First-principles data

At the DFT (r2SCAN) level, BiGaCr2S6 in P21/m shows an isochoric heat capacity CV at T = 50 K of 47 J/(mol K), an isochoric heat capacity CV at T = 100 K of 118 J/(mol K), an isochoric heat capacity CV at T = 200 K of 197 J/(mol K), an isochoric heat capacity CV at T = 298 K of 223 J/(mol K), an isochoric heat capacity CV at T = 600 K of 242 J/(mol K) and an isochoric heat capacity CV at T = 1000 K of 247 J/(mol K).

At the DFT (r2SCAN) level, Ca2Pd3CuSi4 in P-4m2, No. 115 shows an energy above the convex hull of 62 meV per atom, an energy of cohesion of 4.56 eV atom⁻¹, a DOS at the Fermi level of 0.42 per eV per atom, a band-structure Sommerfeld coefficient γ_band of 9.9 mJ/(mol K²) and a theoretical density of 5.57 g cm⁻³.

At the PBEsol+DMFT level, ScNiZn in Imma, No. 74 shows a Sommerfeld parameter γ of 5.637 mJ/(mol K²).

At the PBEsol+DMFT level, SrMnSn3 in Pm-3m (on the lattice of SrMnGa3) shows a Sommerfeld parameter γ of 49.465 mJ/(mol K²).

At the PBEsol+DMFT level, Hf4MoN4 in I4/m, No. 87 shows a Sommerfeld parameter γ of 5.139 mJ/(mol K²).

At the DFT (r2SCAN) level, LaSc2Fe9 in R-3m, No. 166 shows an energy above the convex hull of 69 meV per atom, an energy of cohesion of 4.51 eV atom⁻¹, a DOS at the Fermi level of 0.64 per eV per atom, a band-structure Sommerfeld coefficient γ_band of 18.2 mJ/(mol K²) and a theoretical density of 6.74 g cm⁻³.

At the DFT (r2SCAN) level, Sr4RhO6 in R-3c shows an isochoric heat capacity CV at T = 50 K of 44 J/(mol K), an isochoric heat capacity CV at T = 100 K of 113 J/(mol K), an isochoric heat capacity CV at T = 200 K of 197 J/(mol K), an isochoric heat capacity CV at T = 298 K of 232 J/(mol K), an isochoric heat capacity CV at T = 600 K of 263 J/(mol K) and an isochoric heat capacity CV at T = 1000 K of 270 J/(mol K).

In experiments on GaF3 (R-3c), the bulk modulus is 28 GPa (powder, angle-dispersive X-ray diffraction up to 10 GPa), the heat capacity is 89.01 J/(mol K) (298 K) and the volume is 11.77 Å³/atom (293 K, diffraction). According to first-order quasi-harmonic phonons in HSE06 (with r²SCAN's k-mesh correction), GaF3 in R-3c has an αL (directional avg., 300 K, HSE06) of 22.4 ppm/°C, a HSE06-calculated mean Grüneisen constant at 300 K of 0.71, a (∂P/∂T)_V at 300 K (HSE06) of 1.96 MPa/K, a Reuss bulk modulus BR at 300 K (HSE06) of 28.4 GPa, a heat capacity at constant pressure at 300 K by HSE06 of 83.2 J/(mol K) and a quasi-harmonic atomic volume at 300 K (HSE06) of 12.57 Å³ per atom.

According to r²SCAN+rVV10, glassy Al0.32Ge0.07Te0.61O1.84 (remark: a learned potential made the glass) has a S_vib at T = 300 K of 2.53 k_B per atom and a zero-point energy (ZPE) of 71.4 meV per atom.

According to DFT (r2SCAN), Pt2MnSi in Cmcm, No. 63 has an energy above the convex hull of 2 meV per atom, an energy of cohesion of 5.54 eV atom⁻¹, a DOS at the Fermi level of 0.23 per eV per atom, a band-structure Sommerfeld coefficient γ_band of 2.12 mJ/(mol K²), a theoretical density of 13.17 g cm⁻³ and a ΔHf (incl. SOC) of -0.701 eV atom⁻¹.

In experiments on Au (Fm-3m), the standard entropy is 11.4 cal/(mol K) (298 K, third-law calorimetry). According to a learned potential, harmonic, on a structure that the potential relaxed and DFT didn't, Au in P-3c1, No. 165 has an edge ratio ν_high/ν_low of the lowest-lying vibrational band gap predicted by an ML potential (1 for a gapless spectrum) of 1, a ZPE (MLIP) of 17.8 meV per atom and a MLIP vibrational entropy S_vib at 298 K of 46.7 J/(mol K).

According to DFT (r2SCAN), Sc2RuZn3 in R-3m, No. 166 has an energy above the convex hull of 6 meV per atom, an energy of cohesion of 3.59 eV atom⁻¹, a DOS at the Fermi level of 0.56 per eV per atom, a band-structure Sommerfeld coefficient γ_band of 7.98 mJ/(mol K²) and a theoretical density of 6.63 g cm⁻³.

At the DFT (r2SCAN) level, Sc3Au2Sn in Cmmm, No. 65 shows an energy above the convex hull of 80 meV per atom, an energy of cohesion of 4.45 eV atom⁻¹, a DOS at the Fermi level of 0.64 per eV per atom, a band-structure Sommerfeld coefficient γ_band of 9.00 mJ/(mol K²), a theoretical density of 8.77 g cm⁻³ and a ΔHf (incl. SOC) of -0.769 eV atom⁻¹.

At the DFT (r2SCAN) level, Hf4AuZnN2 in P-6m2, No. 187 shows an energy above the convex hull of 103 meV per atom, an energy of cohesion of 6.10 eV atom⁻¹, a DOS at the Fermi level of 0.44 per eV per atom, a band-structure Sommerfeld coefficient γ_band of 8.32 mJ/(mol K²), a theoretical density of 13.29 g cm⁻³ and a ΔHf (incl. SOC) of -1.115 eV atom⁻¹.

At the DFT (r2SCAN) level, SrIr5Zn7 in Imm2, No. 44 shows an energy above the convex hull of 45 meV per atom, an energy of cohesion of 3.95 eV atom⁻¹, a DOS at the Fermi level of 0.46 per eV per atom, a band-structure Sommerfeld coefficient γ_band of 14.2 mJ/(mol K²), a theoretical density of 12.08 g cm⁻³ and a ΔHf (incl. SOC) of -0.277 eV atom⁻¹.

At the r²SCAN+rVV10 level, Ca2Ge2Bi in P4/mbm, No. 127 shows an energy above the convex hull of 50 meV per atom, an energy of cohesion of 3.69 eV atom⁻¹, a DOS at the Fermi level of 0.20 per eV per atom, a band-structure Sommerfeld coefficient γ_band of 2.35 mJ/(mol K²), a theoretical density of 5.68 g cm⁻³ and a ΔHf (incl. SOC) of -0.660 eV atom⁻¹.

At the DFT (r2SCAN) level, Ni4PtGa in Imma, No. 74 shows an energy above the convex hull of 115 meV per atom, an energy of cohesion of 4.67 eV atom⁻¹, a DOS at the Fermi level of 0.87 per eV per atom, a band-structure Sommerfeld coefficient γ_band of 12.36 mJ/(mol K²), a theoretical density of 11.58 g cm⁻³ and a ΔHf (incl. SOC) of -0.144 eV atom⁻¹.

At the DFT (r2SCAN) level, LaIrAl2 in R-3m, No. 166 shows an energy above the convex hull of 78 meV per atom, an energy of cohesion of 5.35 eV atom⁻¹, a DOS at the Fermi level of 0.67 per eV per atom, a band-structure Sommerfeld coefficient γ_band of 6.32 mJ/(mol K²), a theoretical density of 7.43 g cm⁻³ and a ΔHf (incl. SOC) of -0.792 eV atom⁻¹.

At the DFT (r2SCAN) level, FePt6Cu in P4/mmm, No. 123 shows an energy above the convex hull of 0.0 meV per atom, an energy of cohesion of 5.55 eV atom⁻¹, a DOS at the Fermi level of 0.82 per eV per atom, a band-structure Sommerfeld coefficient γ_band of 15.36 mJ/(mol K²), a theoretical density of 18.42 g cm⁻³ and a ΔHf (incl. SOC) of -0.208 eV atom⁻¹.

Experiment gives MoP (P-6m2) a Sommerfeld coefficient of 2.38 mJ/(mol K²) (from the heat capacity, on a single crystal). According to PBEsol+DMFT, WC-type MoP ((11-20) in-plane biaxial strain of +3%) has a Sommerfeld parameter γ of 2.136 mJ/(mol K²).

According to DFT (r2SCAN), SrCaTi2Ge2O10 in P21 has an isochoric heat capacity CV at T = 50 K of 40 J/(mol K), an isochoric heat capacity CV at T = 100 K of 120 J/(mol K), an isochoric heat capacity CV at T = 200 K of 237 J/(mol K), an isochoric heat capacity CV at T = 298 K of 299 J/(mol K), an isochoric heat capacity CV at T = 600 K of 366 J/(mol K) and an isochoric heat capacity CV at T = 1000 K of 387 J/(mol K).

According to DFT (r2SCAN), Fe2Ni2Ir in C2/m, No. 12 has an energy above the convex hull of 76 meV per atom, an energy of cohesion of 5.23 eV atom⁻¹, a DOS at the Fermi level of 0.56 per eV per atom, a band-structure Sommerfeld coefficient γ_band of 6.55 mJ/(mol K²), a theoretical density of 11.61 g cm⁻³ and a ΔHf (incl. SOC) of -0.083 eV atom⁻¹.

According to DFT (r2SCAN), Pd6PtAu3 in Pbam has an energy above the convex hull of 47 meV per atom, an energy of cohesion of 4.09 eV atom⁻¹, a DOS at the Fermi level of 1.00 per eV per atom, a band-structure Sommerfeld coefficient γ_band of 23.6 mJ/(mol K²), a theoretical density of 15 g cm⁻³ and a ΔHf (incl. SOC) of -0.039 eV atom⁻¹.

At the r²SCAN+U level, Li2Cr2(HPO4)3(PO4) in P1, No. 1 shows an energy above the convex hull of 31 meV per atom, a DOS at the Fermi level of 0.14 per eV per atom, a band-structure Sommerfeld coefficient γ_band of 9.2 mJ/(mol K²) and a theoretical density of 3.05 g cm⁻³.

According to DFT (r2SCAN), MnFe5Pt6 in Cmmm, No. 65 has an energy above the convex hull of 21 meV per atom, an energy of cohesion of 5.44 eV atom⁻¹, a DOS at the Fermi level of 0.50 per eV per atom, a band-structure Sommerfeld coefficient γ_band of 14.2 mJ/(mol K²), a theoretical density of 14.83 g cm⁻³ and a ΔHf (incl. SOC) of -0.374 eV atom⁻¹.

At the PET-OMat corrected by r²SCAN, by thermodynamic integration level, Sc3Ge in Pnma shows a melting point Tm from a machine-learning potential with DFT corrections of 1283 K, a heat of fusion by a potential corrected by DFT of 39.2 kJ/mol and a ΔV_fus/V (interatomic potential with DFT correction) of -0.10 %.

At the DFT (r2SCAN) level, VNi14Ga in P4/mmm, No. 123 shows an energy above the convex hull of 40 meV per atom, an energy of cohesion of 4.64 eV atom⁻¹, a DOS at the Fermi level of 1.07 per eV per atom, a band-structure Sommerfeld coefficient γ_band of 40.3 mJ/(mol K²) and a theoretical density of 9.09 g cm⁻³.

According to PBEsol+DMFT, Ni3InSnS2 in R-3m (+1.5% biaxial strain in the (0001) plane, other dimensions held) has a Sommerfeld parameter γ of 7.938 mJ/(mol K²).

According to r²SCAN+rVV10, C2H2CaO4 in P43212, No. 96 has a S_vib at 50 K of 20.7 J/(mol K), a S_vib at 100 K of 58.5 J/(mol K), a S_vib at 200 K of 123.3 J/(mol K), a S_vib at 298 K of 171.0 J/(mol K), a S_vib at 600 K of 271.8 J/(mol K) and a S_vib at 1000 K of 362.7 J/(mol K).

According to PBEsol+DMFT, V2Sn3SSe9 in P3m1, No. 156 has a Sommerfeld parameter γ of 84.50 mJ/(mol K²).

At the PBEsol+DMFT level, Mo2ZnO4 in Fd-3m (+0.75% uniaxial strain along [110]) (remark: doubtful: the k-mesh, or the interpolation on it, may be too coarse) shows a Sommerfeld parameter γ of 6.426 mJ/(mol K²).

At the DFT (r2SCAN) level, LaMnPdGe2 in I-4m2 shows an energy above the convex hull of 0.0 meV per atom, an energy of cohesion of 4.60 eV atom⁻¹, a DOS at the Fermi level of 0.31 per eV per atom, a band-structure Sommerfeld coefficient γ_band of 3.65 mJ/(mol K²) and a theoretical density of 7.56 g cm⁻³.